Q: What does r2SCAN give for La4S7 (#121)?
A: The volume per atom is 24.5 Å³/atom.

Q: What does PBEsol give for O2Ti (#12)?
A: The volume per atom is 12.9 Å³/atom.
When O2Ti (P42/mnm) is measured, the volume is 10.41 Å³/atom (diffraction).

Q: What does r2SCAN give for Al3GaLi4O8 (#166)?
A: The volume per atom is 8.2 Å³/atom.

Q: What does rev-vdW-DF2 give for rhombohedral FLaO?
A: The volume per atom is 16.1 Å³/atom.
Measurements on FLaO (R-3m) find a volume of 15.96 Å³/atom (diffraction).